Calculated properties

[r²SCAN+rVV10] rhombohedral Rb2K2MgP2 in No. 166: density ρ = 2.08 g/cm^3, energy relative to the most stable decomposition products = 92 meV per atom, energy of cohesion = 2.22 eV/atom
[GLLB-SC] monoclinic Ti3ZrO8 in No. 6: theoretical minimum direct band gap = 5.444 eV
[MACE-MPA-0 (machine-learned potential)] B2 YZn in Pm-3m, -3% uniaxial strain along [001]: strain-induced change in total energy = 3.551 meV per atom, longitudinal stress in uniaxial tension (+) or compression (−) = -1.547 GPa
[HSE] hexagonal SrCuP in No. 194: theoretical E_g^dir = 1.07 eV
[GGA-PBEsol] body-centered cubic Na: electron-phonon resistivity at 300 K = 3.6 micro-ohm cm; vs expt.: resistivity 4.29 μΩ cm
[GGA-PBEsol] GeSi5 in Pm, Ga substituting for Si (site 1 of 10), 5% Ga: a-axis lattice constant = 6.707 Å, length of lattice vector b = 3.880 Å, lattice constant c = 9.539 Å, average nearest-neighbor distance at the 4-coordinate dopant site = 2.407 Å, volume change per atom = 0.694 %
[WC] PdTe2 in P-3m1: resistivity–mean free path product in the basal plane = 12.05 10⁻¹⁶ Ω m², ρλ product along [001] = 13.12 10⁻¹⁶ Ω m²
[a calculation of masses (PBEsol's bands fitted to HSE06's, with spin-orbit coupling)] orthorhombic TlCl in No. 63: assured conduction-band density of states effective mass at the HSE06 level = 0.56 m_0
[GGA-PBEsol] rhombohedral BaTiO3, (0001)-plane biaxial strain: +1%: minimum optical phonon frequency ω_min at the Γ point (imaginary modes negative) = 157.8 cm⁻¹
[GGA-PBEsol] wurtzite SiGe in No. 186, uniaxially strained by +1.2% along [11-20]: mean lateral strain ε_lat = -0.216 %
[GGA-PBEsol] NiRu2Ga3 in P-3m1: theoretical band gap = 0.00 eV
[PBEsol+SOC] cubic AgIr3 in No. 221: DOS near E_F (about ±0.4 eV) = 1.331 states/eV per atom
[HSE] orthorhombic BaIn2Te4 in No. 66: theoretical band gap = 1.67 eV
[GGA-PBE] cubic EuB3C3 in No. 223: density ρ = 6.40 g/cm^3, energy relative to the most stable decomposition products = 322 meV per atom, energy of cohesion = 6.33 eV/atom, total DOS at the Fermi energy = 0.86 per eV per atom
[r²SCAN] orthorhombic NaCrTiO4 in No. 51: largest atomic magnetic moment = 2.38 Bohr magnetons, magnetization = 0.00 T, lowest energy among non-FM spin configurations, referenced to FM = -12 meV per magnetic atom
[WC] cubic Pb2Si in No. 225: DOS near E_F (about ±0.2 eV) = 0.413 states/eV per atom, mean magnitude of the group velocity on the Fermi surface = 7.945 10⁵ m/s
[SCAN] wurtzite MgSe in P63mc: ΔE relative to the B1 phase = -18.73 meV per atom
[r²SCAN with independent particles and HSE06's gap, at long wavelengths] orthorhombic NaGe2N3 in No. 44, gap: HSE06, wavelength: 589, thickness: 500: static refractive index in the independent-particle approximation = 2.12, long-wavelength birefringence in the independent-particle approximation = 0.042
[r²SCAN+rVV10] tetragonal KCa4As3 in No. 123: density ρ = 2.60 g/cm^3, energy of cohesion = 3.43 eV/atom
[HSE06@PBE] ZnAl2O4 spinel, uniaxially strained by +2.4% along [001]: theoretical minimum direct band gap = 5.882 eV
[the Bethe-Salpeter equation (on r²SCAN's bands)] tetragonal SrHI in No. 129: Bethe-Salpeter binding energy E_b of the first singlet exciton = 0.326 eV
[GGA-PBE] rhombohedral Li6TeO6 in No. 148: theoretical E_g^dir = 3.48 eV
[r²SCAN] tetragonal YZrS2 in No. 123: density ρ = 5.22 g/cm^3, energy of cohesion = 5.80 eV/atom, total DOS at the Fermi energy = 0.603 per eV per atom
[GGA-PBEsol] cubic Fe3Sn in No. 225 (remark: without LO-TO splitting): highest Γ-point phonon frequency = 257 cm⁻¹
[r²SCAN's bands fitted to HSE06's (with spin-orbit coupling)] rhombohedral MgSb2I2 in No. 166, temperature: 300, bands: hse06, carriers: holes, doping: 19: energy gap E_g of the band structure used, at the HSE06+SOC level = 1.56 eV
[r²SCAN] triclinic La2Cd3Sn3O12 in No. 2: r2SCAN-calculated ε_inf = 4.57
[PET-OMAD-S (machine-learned potential)] wurtzite ZnS, at 7.5 gigapascals (remark: without LO-TO splitting): highest Γ-point phonon frequency = 383 cm⁻¹; vs expt.: ZnS (F-43m) at ambient pressure: highest zone-centre phonon 276.9 cm⁻¹ (inelastic neutron scattering at room temperature)
[r²SCAN+D4] orthorhombic AlOI in No. 59: V/N = 19.3 Å³/atom
[r²SCAN+rVV10] tetragonal RbTl4Br5 in No. 123: electron effective mass for density of states calculations = 0.32 m_0, smallest principal value of the conduction-band effective mass tensor = 0.28 m_0, heaviest principal electron mass = 0.47 m_0, energy separation to the next conduction band at the CBM = 1.14 eV, m*_DOS,h = 1.57 m_0, lowest hole effective mass in any crystal direction = 0.78 m_0
[r²SCAN+U] monoclinic CsFeRu2O8 in No. 12: V/N = 17.3 Å³/atom
[rev-vdW-DF2] hexagonal BN in No. 187, isolated sheet, number of layers: 2: energy of cleavage = 0.38 J/m^2
[optB88-vdW] rhombohedral ZrNCl in No. 166, at 1.5 gigapascals: V/N = 16.9 Å³/atom; vs expt.: ZrNCl (R-3m) at ambient pressure: volume 17.29 Å³/atom (diffraction)